Calculated properties

Within r²SCAN+rVV10, GaInTe4Zn [I-4, No. 82] (evaluated at temperature T = 300 K) is found to have a frequency at which the normalised accumulated lattice thermal conductivity reaches 50% of 31 cm-1 and a frequency at which the normalised accumulated lattice thermal conductivity reaches 90% of 62 cm-1.
crystalline V3TaN4 on amorphous Al2O3 with 7 O/nm² between them was studied in r²SCAN with HSE06 band edges (remark: a learned potential made the glass; doubtful), where its Schottky barrier Φp equals 2.169 eV.
LaMoO5 [P21/c] was studied in HSE06 hybrid DFT, where its theoretical smallest direct gap equals 3.81 eV and its theoretical band-gap energy (incl. SOC) equals 3.73 eV.
HgI6MgTl2 [R3, No. 146] was studied in r²SCAN+rVV10, where its formation energy per atom equals -0.68 eV/atom.
AcCeLi2Se4 [P2/m, No. 10] was studied in r²SCAN+rVV10, where its spacing between the uppermost valence band and the next one of like spin equals 1.24 eV and its absolute energy difference between the majority- and minority-spin VBMs equals 1.25 eV.
C4H14Cl4HgN2 [P2_1/c, No. 14] was studied in r²SCAN+rVV10, where its first-order pressure coefficient of the electronic gap equals -57.8 meV/GPa, its theoretical band gap volume deformation potential equals 1.25 eV, its theoretical slope of the minimum direct gap vs. ln(V/V0) equals 0.92 eV and its bulk modulus equals 21.6 GPa.
Within r2SCAN meta-GGA, InPdTi [P6_3/mmc, No. 194] is found to have a zz component of the Ti electric-field-gradient tensor in its principal axis system of -4.51 ×10²¹ V/m², an electric field gradient asymmetry η at the titanium nucleus of 0.01, a size of the Ti NMR quadrupolar coupling CQ of 27.0 MHz, a highest Ti NQR frequency of 5.78 MHz, a zz component of the Pd electric-field-gradient tensor in its principal axis system of 6.27 ×10²¹ V/m² and an electric field gradient asymmetry η at the palladium nucleus of 0.01.
Within r²SCAN+rVV10, Sc2Te [P4/nmm, No. 129] is found to have a formation energy per atom of -0.91 eV/atom.
Within r²SCAN+rVV10, Br6GeK2Sn [R3, No. 146] is found to have an effective mass of holes in the a–b plane of 0.25 mₑ and an effective hole mass along the crystallographic c axis of 0.26 mₑ.
Within r2SCAN meta-GGA, In2LaSn [P4/mmm, No. 123] is found to have a size of the In NMR quadrupolar coupling CQ of 178 MHz, a highest In NQR frequency of 29.2 MHz, a zz component of the Sn electric-field-gradient tensor in its principal axis system of 21.4 ×10²¹ V/m² and an electric field gradient asymmetry η at the tin nucleus of 0.00.
Within r2SCAN meta-GGA, AsBeNa(0001) surface [P6_3/mmc, No. 194] (top layer half a layer of Na, then BeAs) is found to have a theoretical surface band gap of 0.95 eV.
In experiments on AuCaIn2 (Cmcm), the resistivity is 25 μΩ cm (295 K). Within r2SCAN meta-GGA, AuCaIn2 [Cmcm, No. 63] is found to have a room-temperature resistivity of 15.0 μΩ cm.
Within r2SCAN meta-GGA, 3C-SiC(001) with a Sc3Si5 overlayer is found to have a γ_int of 1.95 J/m^2.
Within r²SCAN+U, O3RaU [Imma, No. 74] is found to have an absolute value of the spin moment μS at the U site (SOC included) of 1.57 Bohr magnetons.
Within r2SCAN meta-GGA, LaNi2ScSi4 [Amm2, No. 38] is found to have an average interband dielectric loss factor ε″ over the 800–2500 nm band of 23.
Mn4Ni7Zn [P4mm] was studied in r2SCAN meta-GGA, where its bulk modulus B0 equals 167 GPa.
Holes in SrAu2F8 [I422] was studied in HSE06 + SOC (remark: The holes are so heavy that they may hop rather than move in bands, which the calculation assumes), where its Seebeck coefficient α for a doping density of 1e+18/cm³ at 900 K equals 870 μV K⁻¹, its Seebeck coefficient α for a doping density of 1e+19/cm³ at 900 K equals 671 μV K⁻¹, its Seebeck coefficient α for a doping density of 1e+20/cm³ at 900 K equals 473 μV K⁻¹ and its Seebeck coefficient α for a doping density of 1e+21/cm³ at 900 K equals 272 μV K⁻¹.
Within r2SCAN meta-GGA, SrPd(PO4)2 [C2/c] is found to have an elastic modulus c46 of 16.8 GPa.
Within r2SCAN meta-GGA, Ba2TlO3Br [P4/nmm] is found to have a V/N of 21.2 Å^3/atom.
Within r2SCAN meta-GGA, orthorhombic GaLuO3 (evaluated at temperature T = 600 K) is found to have a median mean free path (MFP) of heat-conducting phonons of 18 nm, a median vg of heat-carrying phonons of 2.8 km s⁻¹ and a median phonon lifetime (heat-carrying modes) of 6.5 ps.
Electrons in Cu2ZnGeTe4 [I-4] was studied in HSE06 + SOC, where its (S²σ/τ)_max at T = 300 K subject to abs(S) ≥ 100 μV/K equals 4.1 ×10¹⁰ W/(m K² s), its (S²σ/τ)_max at T = 600 K subject to abs(S) ≥ 100 μV/K equals 12 ×10¹⁰ W/(m K² s) and its (S²σ/τ)_max at T = 900 K subject to abs(S) ≥ 100 μV/K equals 25 ×10¹⁰ W/(m K² s).
Within DFT-LDA, cubic AsB(110) surface [F-43m, No. 216] (6.8 Å thick film) (remark: doubtful: it includes the strain energy of another functional's geometry) is found to have a specific surface energy of 1.82 J/m^2.
Within HSE06 hybrid DFT, Hg3PtSn8 [Pm-3m, No. 221] is found to have a theoretical band gap of 0.00 eV.
C3Se8 [P-1, No. 2] (pressurized to 0.5 GPa) was studied in r²SCAN+D3(BJ), where its V/N equals 23.0 Å^3/atom.